Within r2SCAN, SrPt3Ga2 (space group P6/mmm) is found to have a net moment of 0.00 μB per atom. CsNb<sub>2</sub>O<sub>4</sub> (space group No. 26) was studied in r2SCAN, where its computed band gap equals 0.00 eV. hcp Mg (space group P63/mmc) was studied in LDA, where its volume equals 21.5 Å³ per atom. Experiment gives it a volume of 23.79 Å³/atom (diffraction). Within r2SCAN, Mn<sub>2</sub>(SO<sub>4</sub>)<sub>3</sub> (manganese(III) sulfate) (space group No. 2) is found to have a density of 3.05 g/cm³, an energy above competing phases of -99 meV/atom and a cohesive energy of 4.51 eV/atom. As measured, Mn2(SO4)3 (hexagonal, R-3) has a density of 3.24 g/cm³. Li<sub>6</sub>SeS<sub>2</sub> (space group No. 189) was studied in PBE, where its volume equals 15.2 Å³ per atom. Bi<sub>2</sub>OS<sub>2</sub> (space group No. 129) was studied in rev-vdW-DF2, where its exfoliation energy equals 36.0 meV/Å². LiMn2ReO6 (space group R3) was studied in PBE+U, where its density equals 5.87 g/cm³. Within r2SCAN, KSm<sub>2</sub>Hg<sub>2</sub>Tl (space group No. 123) (remark: 4f moments left out; the magnetic order is undecided) is found to have a net moment of 0.00 μB per atom.